Values from experiment

compound & method & unit cell volume \\
\hline
Cs3YbS3O12 (R3c, hexagonal axes, 114 atoms per cell, diffraction) & experiment & 2112 Å³, or 18.53 Å³ per atom \\
PrZnSbO (P4/nmm, Z = 2, powder, 293 K, X-ray diffraction) & experiment & 164.8 Å³, or 20.60 Å³ per atom \\
LaCu2Si2 (ThCr2Si2 type, I4/mmm, Z = 2, powder, 300 K, X-ray diffraction) & experiment & 171.2 Å³, or 17.12 Å³ per atom \\
VS (NiAs type, P63/mmc, Z = 2, 298 K) & experiment & 55.89 Å³, or 13.97 Å³ per atom \\
MoF5 (C2/m, 48 atoms per cell, diffraction) & experiment & 703.1 Å³, or 14.65 Å³ per atom \\
NiAsS (gersdorffite, P213, 12 atoms per cell, 299 K, X-ray diffraction) & experiment & 184.5 Å³, or 15.38 Å³ per atom \\
BI3 (hexagonal, P63/m, Z = 2, powder, Debye-Scherrer X-ray diffraction) & experiment & 316.6 Å³, or 39.57 Å³ per atom \\
Fe3O4 (inverse spinel, Fd-3m, 56 atoms per cell) & experiment & 591.4 Å³, or 10.56 Å³ per atom \\
Mg3Ca(CO3)4 (huntite, R32, hexagonal axes, 60 atoms per cell, 299 K, X-ray diffraction) & experiment & 610.6 Å³, or 10.18 Å³ per atom \\
Hf3Cd3AgF20 (P63/m, Z = 2, diffraction) & experiment & 791.9 Å³, or 14.67 Å³ per atom \\
Co2TiO4 (cubic spinel, Fd-3m, 56 atoms per cell, ceramic, slowly cooled from 1000 C, X-ray diffraction) & experiment & 603.4 Å³, or 10.77 Å³ per atom \\
RuO2 (P42/mnm, 6 atoms per cell) & experiment & 62.62 Å³, or 10.44 Å³ per atom \\
Li3BiO3 (P-1, 56 atoms per cell, diffraction) & experiment & 700.4 Å³, or 12.51 Å³ per atom \\
Ti3O5 (Cmcm, 32 atoms per cell, diffraction) & experiment & 344.5 Å³, or 10.77 Å³ per atom \\
Cu2MnSiS4 (Pmn21, 16 atoms per cell, 295 K, powder XRD) & experiment & 300.3 Å³, or 18.77 Å³ per atom \\
NdIr2 (Fd-3m, 24 atoms per cell, diffraction) & experiment & 439.8 Å³, or 18.33 Å³ per atom \\
Ba2CdS3 (Pnma, 24 atoms per cell, diffraction) & experiment & 666.5 Å³, or 27.77 Å³ per atom \\
U2Co3Ge (P63/mmc, Z = 2, polycrystal, powder X-ray diffraction) & experiment & 180.2 Å³, or 15.02 Å³ per atom \\
Sc2CoIr5B2 (Ti3Co5B2 type, P4/mbm, 20 atoms per cell, 298 K) & experiment & 262.3 Å³, or 13.12 Å³ per atom \\
Rb3BP2 (C2/c, 24 atoms per cell, diffraction) & experiment & 776 Å³, or 32.33 Å³ per atom \\
Na2CdGe2S6 (Cc, Z = 4, 296 K, diffraction) & experiment & 1055 Å³, or 23.99 Å³ per atom \\
Mn2O3 (cubic bixbyite, Ia-3, 80 atoms per cell, 702 K) & experiment & 842 Å³, or 10.53 Å³ per atom \\
MnO2 (pyrolusite, P42/mnm, Z = 2) & experiment & 55.56 Å³, or 9.26 Å³ per atom \\
ZnSnF6 (R-3, hexagonal axes, Z = 3, diffraction) & experiment & 325.2 Å³, or 13.55 Å³ per atom \\